## magnesium germanium phosphide (101) (I-42d) on top of copper aluminum oxide (01-12) (R-3m)
r²SCAN+rVV10 with HSE06 band edges results
valence offset (film less substrate): 1.07 eV
conduction offset (film less substrate): -0.35 eV

## Sc2CuPdAl2 (C2/m)
PBEsol results
lowest optical phonon at the zone centre (negative if imaginary): 98.58 cm⁻¹

## PtCuY2Ba2O8 (Pnma, #62)
r2SCAN results
remark: without LO-TO splitting
top optical phonon: 680 cm-1

## Sn4As3 (R-3m, #166)
r2SCAN results
energy of formation: -0.05 eV/atom

## OsSi4As4 (P1, #1)
r2SCAN results
mean Bader charge (Os): -0.69 e
mean Bader charge (Si): 1.16 e
mean Bader charge (As): -0.99 e

## Ce2PuN4 (Pbam)
r2SCAN results
energy above hull: 0.0 meV/atom
cohesive energy: 5.87 eV/atom
density: 9.08 g/cm³
formation energy with spin-orbit coupling: -1.570 eV/atom

## HfCa6O8 (Fm-3m, #225), antisite hafnium on the calcium sublattice
r²SCAN with HSE06 band edges results
transition level above valence band (+2/+1): 5.03 eV
transition level below conduction band (+2/+1): 0.82 eV
transition level above valence band (+1/0): 5.38 eV
transition level below conduction band (+1/0): 0.47 eV
transition level above valence band (0/-1): 5.64 eV

## ZnBeTe2 (Pmn21)
r²SCAN and r²SCAN+rVV10 results
refractive indices for light polarised (along a): 2.702
refractive indices for light polarised (along b): 2.737
refractive indices for light polarised (along c): 2.708

## NbMn2P12 (C2/c)
r2SCAN results
field gradient Vzz (Nb): 2.10 ×10²¹ V/m²
field gradient's asymmetry (Nb): 0.29
quadrupole coupling size (Nb): 16.2 MHz
highest NQR line (Nb): 2.69 MHz
field gradient Vzz (Mn): -4.94 ×10²¹ V/m²
field gradient's asymmetry (Mn): 0.94

## Au3YCa2 (Cmcm, #63)
r²SCAN+rVV10 results
shear modulus: 20 GPa
Young's modulus: 55 GPa

## PtS2 (P-3m1, #164), temperature: 300
r²SCAN+rVV10 results
lattice thermal conductivity in its best direction at 300 K by the Boltzmann equation in r2SCAN: 127.12 W/(m K)
mean lattice thermal conductivity with one isotope of each element at 300 K by the Boltzmann equation in r2SCAN: 88.45 W/(m K)
share of the heat-carrying phonons' scattering that is by four-phonon collisions at 300 K by the Boltzmann equation in r2SCAN: 3.8 %
free path beyond which half of the heat is carried at 300 K by the Boltzmann equation in r2SCAN: 192.8 nm
lattice thermal conductivity along a at 300 K by the Boltzmann equation in r2SCAN: 127.12 W/(m K)
lattice thermal conductivity along b at 300 K by the Boltzmann equation in r2SCAN: 127.12 W/(m K)
measured: PtS2 (P-3m1): thermal conductivity 85.6 W/(m K) (film, 4 nm, in the basal plane, 295 K, optothermal Raman)

## C12OBr10 (P-1, #2)
r²SCAN+rVV10 shifted to the HSE06 gap results
refractive index at long wavelengths: 1.95
electronic permittivity: 3.79
refractive index at 589 nm: 2.01
birefringence at long wavelengths: 0.254
birefringence at 589 nm: 0.285
Abbe number: 20

## AlKP4O12 (C2/m, #12), CB electrons
HSE06 + SOC results
Seebeck coefficient at 300 K (doping 1e+18 per cm³): -416 μV/K
Seebeck coefficient at 300 K (doping 1e+19 per cm³): -224 μV/K
Seebeck coefficient at 300 K (doping 1e+20 per cm³): -75 μV/K

## MnRb2Se2 (Ibam, #72), at 300 K
r²SCAN+rVV10 results
frequency below which heat is carried (50%): 32 cm-1
frequency below which heat is carried (90%): 87 cm-1

## pyrochlore In2Ge2O7, magnesium-on-indium substitution, in the growth that favours it most
r²SCAN with HSE06 band edges results
remark: further charges may be stable
formation energy with Fermi level at valence band top (charge 0): 1.59 eV
formation energy with Fermi level at valence band top (charge -1): 2.54 eV

## Sn2Fe (Fmmm, #69), yttrium-on-tin substitution (site 1 of 2), 1 in 24
PBEsol results
substitution energy: -0.82 eV

## Rh3Y2Sb (P6_3/mmc, #194)
r2SCAN results
field gradient Vzz (Y): 0.75 ×10²¹ V/m²
field gradient's asymmetry (Y): 0.00
field gradient Vzz (Rh): -5.89 ×10²¹ V/m²
field gradient's asymmetry (Rh): 0.04
field gradient Vzz (Sb): -2.38 ×10²¹ V/m²
field gradient's asymmetry (Sb): 0.00

## PtRhNbTa (Pmmm, #47)
r2SCAN results
electrons per atom (filled shells, Ta 5d): 3.9
band centre from the Fermi level (filled shells, Ta 5d): -2.59 eV
electrons per atom (filled shells, Nb 4d): 4.2
band centre from the Fermi level (filled shells, Nb 4d): -2.54 eV
electrons per atom (filled shells, Rh 4d): 8.2
band centre from the Fermi level (filled shells, Rh 4d): -3.00 eV

## ZrNi4Al8 (I4/mmm)
r2SCAN results
absorption of a small sphere in water (400 to 700 nm): 15 μm²/μm³
absorption of a small sphere in water (700 to 1350 nm): 5.5 μm²/μm³

## ZnAuPtTi (I-4m2, #119)
HSE06 results
density of states within about 0.2 eV of the Fermi level: 0.550 states/eV per atom
mean Fermi velocity: 5.474 10⁵ m/s

## wurtzite AlN (P63mc), C on N's site next to a vacancy of Al
HSE06 results
remark: C_N–v_Al(+2) can rearrange into a lower defect; C_N–v_Al(+2) may not be converged; C_N–v_Al can rearrange into a lower defect
transition level above valence band (+2/-2): 2.64 eV
transition level below conduction band (+2/-2): 2.96 eV

## Sr3MnO5 (I4/mcm)
r²SCAN+U results
volume: 14.8 Å³/atom

## Li2GeF6 (P321, #150)
r2SCAN results
mean Bader basin volume (Li): 3.0 Å³
mean Bader basin volume (Ge): 5.4 Å³
mean Bader basin volume (F): 13.5 Å³

## MoSe2 (P-6m2, #187), at 1 GPa
HSE06+BSE results
median energy of the optical transitions: 3.716 eV

## sinoite (Si2N2O), complex formed by a vacant oxygen site and an aluminum-on-silicon substitution
HSE06 results
remark: at or just beyond a band edge in HSE06
transition level above valence band (-1/-2): 6.75 eV
transition level below conduction band (-1/-2): -0.14 eV

## CrNiRhIr (Pmm2)
r2SCAN results
states at the Fermi level: 0.95 per eV per atom

## TaPaO5 (C2/c, #15)
r2SCAN results
net moment: 0.00 μB/atom

## Sr3Sc4O9 (R3)
r2SCAN results
remark: has imaginary modes
most imaginary phonon frequency: -16 cm-1
highest phonon frequency: 732 cm-1

## TeSe2 (R-3m), sheet, 1 layer
rVV10 results
cleavage energy: 0.43 J/m2

## Mg3CdO4 (Cmmm)
r2SCAN results
strongest infrared line: 293 cm-1
strongest infrared line's intensity: 1179 km/mol
total infrared intensity: 4977 km/mol
highest polar longitudinal frequency: 660 cm-1

## Pt2TlSe3 (P-3m1, #164), sulfur-on-selenium substitution, in the growth that favours it most
r²SCAN with HSE06 band edges results
formation energy with Fermi level in mid gap: 0.08 eV

## chalcopyrite AlAgTe2, temperature: 600, bands: hse06, carriers: holes, doping: 19
perturbation theory (r²SCAN) results
electronic permittivity, as AMSET was given it: 7.6